Computed values

Calculations on TaNbC2 (space group P-6m2) with vdW-DF-C09 yield an E_form of -0.28 eV/atom.
Calculations on NaBiSI2 (space group Cmcm) with r²SCAN yield a density of 5.29 g cm⁻³, a formation energy ΔEcp relative to the most competing phases of 80 meV/atom and an atomization energy per atom of 2.57 eV/atom.
Calculations on beta-Tl2TeO3 with r²SCAN yield an ε_elec from r2SCAN of 5.64.
With r²SCAN, we obtain for TaS2 (space group P63/mmc, hexagonal) (no spin) an E_form of -1.19 eV/atom. Experiment gives TaS2 (P63/mmc) a formation enthalpy of -354 kJ/mol (powder, Kubaschewski's thermochemical tables).
Calculations on the Al/3-layer GaP/Si(110) heterostructure with GGA-PBEsol yield a log₁₀ D(E_midgap) of 13.40 per eV and cm² and a work per unit area to separate the interface into two free surfaces of 2.10 J/m^2.
Calculations on Ag3O4 (space group P21/c, monoclinic) with r²SCAN yield a degree of spin polarisation of a current flowing in the best direction of 0.0 %, a maximal altermagnetic spin-splitting energy of 0.00 eV and an average altermagnetic spin splitting of 0.000 eV.
Calculations on LiNiBC (space group P4/nmm, tetragonal) with GGA-PBEsol yield a density of 3.424 g cm⁻³, a mean nearest-neighbour distance of 1.757 Å, an a of 3.383 Å and a Li-site bond length averaged over the 5 nearest neighbours of 2.355 Å.
With r2SCAN, of the electrons alone, at long wavelengths, we obtain for Pb2Si2PoO8 (space group R-3m) a refractive index anisotropy (Δn) of 0.017 and a refractive index n of 2.230.
With r²SCAN, we obtain for MnFeIr4 (space group P4/mmm, tetragonal) a current spin polarisation (positive for majority spin) of 0.0 %, a smallest principal plasma frequency of 3.46 eV, an intraband plasma frequency maximised over crystal directions of 5.17 eV, a ρ0λ of 9.9 10⁻¹⁶ Ω m², a resistivity times electron mean free path along the axis where the product is smallest of 8.4 10⁻¹⁶ Ω m² and a resistivity times electron mean free path along the axis where the product is largest of 15.4 10⁻¹⁶ Ω m².
Calculations on PdPb2 (space group Fm-3m, cubic) (wavelength: 633, thickness: 10) with GGA-PBE yield a minimum ħω_p over polarizations of 6.99 eV, a reflectivity at 633 nm of 86 %, a quasi-static Q_LSPR (−ε1/ε2) at 633 nm of 2.75, a lightness in CIE L*a*b* colour space of 90, an a* (+ red, − green) of -1 and a CIELAB yellow-blue coordinate b* of 23.
Calculations on D022 TiAl3 with SevenNet-l3i5 (machine-learned potential) yield a lowest q = 0 optical phonon frequency ν_opt (minus sign if imaginary) of 170.3 1/cm.
With r²SCAN, we obtain for Bi4Ti3O12 (space group I4/mmm) a cell volume per atom of 12.5 Å^3/atom. In experiments on Bi4Ti3O12 (Fmmm), the volume is 12.97 Å³/atom (diffraction).